Computed values

TPSS run on TaW2Mo (Pmmm) finished: density of states within about 0.2 eV of the Fermi level = 0.395 states/eV per atom, mean Fermi velocity = 7.676 10⁵ m/s
DFT (PBEsol) run on Ti3AlC (Pm-3m) finished: density of states within about 0.2 eV of the Fermi level = 0.575 states/eV per atom, shear modulus (Hill average) = 108.5 GPa, Young's modulus (Hill average) = 266.4 GPa, elastic constant C11 = 346.9 GPa, elastic constant C12 = 70.61 GPa, elastic constant C44 = 92.33 GPa [measured: shear modulus 83.4 GPa (powder), Young's modulus 208.9 GPa (powder)]
DFT (LDA) run on hcp Sc (P63/mmc), at 2 GPa finished: density of states within about 0.2 eV of the Fermi level = 1.794 states/eV per atom, mean Fermi velocity = 2.667 10⁵ m/s
DFT (PBEsol) run on ordered Hf0.5Ti0.5C (P4/nmm) finished: density of states within about 0.2 eV of the Fermi level = 0.150 states/eV per atom, shear modulus (Hill average) = 185.6 GPa, Young's modulus (Hill average) = 446.8 GPa, elastic constant C11 = 494.6 GPa, elastic constant C12 = 148.2 GPa, elastic constant C13 = 108.3 GPa
DFT (PBE) run on B2 TiRu (Pm-3m), 1.5 GPa finished: density of states within about 0.2 eV of the Fermi level = 0.258 states/eV per atom, mean Fermi velocity = 7.107 10⁵ m/s, Drude plasma energy (mean over directions) = 4.800 eV, resistivity times mean free path, ρλ (mean over directions) = 15.10 10⁻¹⁶ Ω m²
DFT (PBE) run on TaW6 (C2/m), (001)-plane biaxial strain: -3.6% (remark: doubtful: the k-mesh, or the interpolation on it, may be too coarse) finished: density of states within about 0.2 eV of the Fermi level = 0.405 states/eV per atom
DFT (PBE) run on L1₁-ordered PtCu, (0001)-plane biaxial strain: +1% (remark: doubtful) finished: density of states within about 0.2 eV of the Fermi level = 0.463 states/eV per atom, mean in-plane stress, positive in tension = 3.297 GPa
DFT (PBE) run on CaNi2P2 (I4/mmm), in the unit cell of LaNi2P2 finished: density of states within about 0.2 eV of the Fermi level = 0.476 states/eV per atom
DFT (LDA) run on VFe2In (Fm-3m) (remark: doubtful: the average over energy may be far from the value at the Fermi level itself, and can even change the other way) finished: density of states within about 0.2 eV of the Fermi level = 0.460 states/eV per atom
DFT (LDA) run on full-Heusler ScNi2Sn finished: density of states within about 0.2 eV of the Fermi level = 0.617 states/eV per atom, mean Fermi velocity = 3.808 10⁵ m/s, shear modulus (Hill average) = 60.59 GPa, Young's modulus (Hill average) = 161.2 GPa, elastic constant C11 = 207.1 GPa, elastic constant C12 = 133.4 GPa
DFT (PBE) run on TlPd3 (I4/mmm), in the unit cell of NbPd3 finished: density of states within about 0.2 eV of the Fermi level = 0.520 states/eV per atom, mean Fermi velocity = 5.819 10⁵ m/s
DFT (PBEsol) run on gray tin (tin) (remark: doubtful) finished: density of states within about 0.2 eV of the Fermi level = 0.070 states/eV per atom
DFT (r2SCAN) run on fcc palladium, (001)-plane biaxial strain: +2.25% finished: density of states within about 0.2 eV of the Fermi level = 1.994 states/eV per atom, mean Fermi velocity = 3.012 10⁵ m/s, Drude plasma energy (mean over directions) = 7.320 eV, Drude plasma energy (in the basal plane) = 7.323 eV, Drude plasma energy (along c) = 7.315 eV, resistivity times mean free path, ρλ (mean over directions) = 4.417 10⁻¹⁶ Ω m² [measured: unstrained Pd (Fm-3m): plasma energy 6.5 eV (crystalline, Drude range up to 0.16 eV, damping 0.16 eV, optical), plasma energy 5.67 eV (from infrared Drude fit, optical)]
DFT (PBE) run on BePd (Pm-3m), in the unit cell of BeNi finished: density of states within about 0.2 eV of the Fermi level = 0.293 states/eV per atom, mean Fermi velocity = 6.782 10⁵ m/s
DFT (r2SCAN) run on rocksalt scandium arsenide, (001)-plane biaxial strain: +2.4%, cell clamped out of plane finished: density of states within about 0.2 eV of the Fermi level = 0.105 states/eV per atom, Drude plasma energy (mean over directions) = 2.317 eV, Drude plasma energy (in the basal plane) = 2.268 eV, Drude plasma energy (along c) = 2.412 eV, resistivity times mean free path, ρλ (mean over directions) = 61.35 10⁻¹⁶ Ω m², resistivity times mean free path, ρλ (in the basal plane) = 63.61 10⁻¹⁶ Ω m²
PBE+D3(BJ) run on Se (C2/m) (remark: doubtful) finished: density of states within about 0.2 eV of the Fermi level = 0.172 states/eV per atom
DFT (PBE) run on TaNbN2 (P4/mmm), on the lattice of TaNbC2 finished: density of states within about 0.2 eV of the Fermi level = 0.505 states/eV per atom
DFT (PBEsol) run on AgNiAl3 (P3m1) finished: density of states within about 0.2 eV of the Fermi level = 0.197 states/eV per atom, shear modulus (Hill average) = 70.38 GPa, Young's modulus (Hill average) = 176.8 GPa, elastic constant C11 = 207.2 GPa, elastic constant C12 = 79.94 GPa, elastic constant C13 = 67.90 GPa
DFT (LDA) run on CsCl-type YCu finished: density of states within about 0.2 eV of the Fermi level = 0.573 states/eV per atom, mean Fermi velocity = 5.943 10⁵ m/s
AM05 run on PtCuAl (P3m1) finished: density of states within about 0.2 eV of the Fermi level = 0.449 states/eV per atom, mean Fermi velocity = 6.950 10⁵ m/s
DFT (PBEsol) run on B2 titanium aluminide, in the unit cell of TiMo finished: density of states within about 0.2 eV of the Fermi level = 1.115 states/eV per atom, mean Fermi velocity = 2.782 10⁵ m/s, elastic constant C11 = 97.96 GPa, elastic constant C12 = 149.6 GPa, elastic constant C44 = 82.74 GPa, Drude plasma energy (mean over directions) = 4.389 eV
DFT (PBEsol) run on FeB-type hafnium monosilicide (Pnma), (001) face, film 5.2 angstroms in thickness finished: density of states within about 0.2 eV of the Fermi level = 0.871 states/eV per atom
DFT (LDA) run on lead sulfide (P42/mmc) finished: density of states within about 0.2 eV of the Fermi level = 0.645 states/eV per atom, mean Fermi velocity = 3.360 10⁵ m/s
DFT (PBE) run on diyttrium carbide (R-3m), uniaxial strain ∥ [0001]: -1.5% finished: density of states within about 0.2 eV of the Fermi level = 0.934 states/eV per atom, mean Fermi velocity = 2.119 10⁵ m/s, energy relative to the unstrained cell = 1.634 meV/atom, uniaxial stress, positive in tension = -1.527 GPa